Entropy at 300 K: theory against experiment

### ilmenite MgTiO3
| source | value | notes |
|---|---|---|
| PBEsol | 75.1 J/(K mol MgTiO3) | calculated |
| PET-OMAD-S (machine-learned potential) | 76.45 J/(K mol MgTiO3) | calculated |
| r2SCAN | 72.05 J/(K mol MgTiO3) | calculated |
| lab | 74.6 J/(mol K) | standard entropy, geikelite, 298.15 K |
| lab | 74.56 J/(mol K) | standard entropy, 298.15 K, low-temperature calorimetry |

### hexagonal PdTe
| source | value | notes |
|---|---|---|
| PET-OMAD-S (machine-learned potential) | 87.12 J/(K mol PdTe) | calculated |
| PBEsol | 87.7 J/(K mol PdTe) | calculated |
| lab | 21.42 cal/(mol K) | standard entropy, 298.15 K, low-temperature calorimetry |
| lab | 89.6 J/(mol K) | standard entropy, hexagonal, 298 K |

### PtTe2 (P-3m1)
| source | value | notes |
|---|---|---|
| PBEsol | 121.8 J/(K mol PtTe2) | calculated |
| lab | 122 J/(mol K) | standard entropy, 298.15 K, relaxation and adiabatic calorimetry from 2 K |
| lab | 120.9 J/(mol K) | standard entropy, single crystal, 298 K |
| lab | 28.92 cal/(mol K) | standard entropy, 298 K |

### InF3 (R-3c)
| source | value | notes |
|---|---|---|
| PET-OMAD-S (machine-learned potential) | 110.4 J/(K mol InF3) | calculated |
| PBEsol | 109.7 J/(K mol InF3) | calculated |
| lab | 110 J/(mol K) | standard entropy, 298 K |

### HT-LiCoO2
| source | value | notes |
|---|---|---|
| PBEsol | 52.32 J/(K mol LiCoO2) | calculated |
| PET-OMAD-S (machine-learned potential) | 52.76 J/(K mol LiCoO2) | calculated |
| lab | 52.44 J/(mol K) | standard entropy, 298.15 K, adiabatic calorimetry |

### wurtzite MgTe
| source | value | notes |
|---|---|---|
| PET-OMAD-S (machine-learned potential) | 78.3 J/(K mol MgTe) | calculated |
| r2SCAN | 75.76 J/(K mol MgTe) | calculated |
| PBEsol | 78.26 J/(K mol MgTe) | calculated |
| lab | 74.5 J/(mol K) | standard entropy, hexagonal, 298 K |

### calcite-type ZnCO3
| source | value | notes |
|---|---|---|
| PET-OMAD-S (machine-learned potential) | 81.55 J/(K mol ZnCO3) | calculated |
| PBEsol | 80.85 J/(K mol ZnCO3) | calculated |
| lab | 82.4 J/(mol K) | standard entropy, smithsonite, 298 K |
| lab | 82 J/(mol K) | standard entropy, trigonal |
| lab | 82.4 J/(mol K) | standard entropy, 298 K |
| lab | 81.19 J/(mol K) | standard entropy, smithsonite, single crystal, 298 K |

### dhcp La (P63/mmc)
| source | value | notes |
|---|---|---|
| PBEsol | 57.99 J/(K mol La) | calculated |
| lab | 56.9 J/(mol K) | standard entropy, 298.15 K, evaluated compilation |
| lab | 57.3 J/(mol K) | standard entropy, 298 K |
| lab | 57 J/(mol K) | standard entropy, hexagonal |

### rutile IrO2
| source | value | notes |
|---|---|---|
| PET-OMAD-S (machine-learned potential) | 49.5 J/(K mol IrO2) | calculated |
| PBEsol | 49.53 J/(K mol IrO2) | calculated |
| lab | 51 J/(mol K) | standard entropy, tetragonal, 298 K |

### pyrite-type NiS2
| source | value | notes |
|---|---|---|
| r2SCAN | 78.99 J/(K mol NiS2) | calculated |
| PBEsol | 77.61 J/(K mol NiS2) | calculated |
| PET-OMAD-S (machine-learned potential) | 77.91 J/(K mol NiS2) | calculated |
| lab | 72 J/(mol K) | standard entropy, 298 K |

### MgV2O6 (C2/m)
| source | value | notes |
|---|---|---|
| PBEsol | 170.7 J/(K mol MgV2O6) | calculated |
| lab | 161 J/(mol K) | standard entropy, 298 K |
| lab | 160.7 J/(mol K) | standard entropy, 298 K |
| lab | 160.67 J/(mol K) | standard entropy, 298 K |
| lab | 160.8 J/(mol K) | standard entropy, 298 K |

### RbO3Br (R3m)
| source | value | notes |
|---|---|---|
| PBEsol | 156.4 J/(K mol RbO3Br) | calculated |
| lab | 161 J/(mol K) | standard entropy, 298.15 K |
| lab | 161.1 J/(mol K) | standard entropy, 298 K |
| lab | 159 J/(mol K) | standard entropy, hexagonal, 298 K |

### α-Zr
| source | value | notes |
|---|---|---|
| PBEsol | 40.93 J/(K mol Zr) | calculated |
| PET-OMAD-S (machine-learned potential) | 39.32 J/(K mol Zr) | calculated |
| PBE | 41.05 J/(K mol Zr) | calculated |
| lab | 39 J/(mol K) | standard entropy, hexagonal |
| lab | 38.99 J/(mol K) | standard entropy, 298.15 K |
| lab | 38.869 J/(mol K) | standard entropy, α, 298 K |
| lab | 38.9 J/(mol K) | standard entropy, hcp, 298 K |

### calcite-type CdCO3
| source | value | notes |
|---|---|---|
| r2SCAN | 96.5 J/(K mol CdCO3) | calculated |
| PET-OMAD-S (machine-learned potential) | 97.95 J/(K mol CdCO3) | calculated |
| PBEsol | 98 J/(K mol CdCO3) | calculated |
| lab | 25.2 cal/(mol K) | standard entropy, 298 K |
| lab | 103.9 J/(mol K) | standard entropy, otavite, 298.15 K, low-temperature heat capacity |

### chalcopyrite AgGaSe2
| source | value | notes |
|---|---|---|
| PET-OMAD-S (machine-learned potential) | 165 J/(K mol AgGaSe2) | calculated |
| r2SCAN | 164 J/(K mol AgGaSe2) | calculated |
| PBEsol | 162.9 J/(K mol AgGaSe2) | calculated |
| lab | 159.6 J/(mol K) | standard entropy, 298 K, EMF |

### C15 MgCu2
| source | value | notes |
|---|---|---|
| PBEsol | 94.5 J/(K mol MgCu2) | calculated |
| PET-OMAD-S (machine-learned potential) | 95.73 J/(K mol MgCu2) | calculated |
| lab | 97.9 J/(mol K) | standard entropy, cubic, 298 K |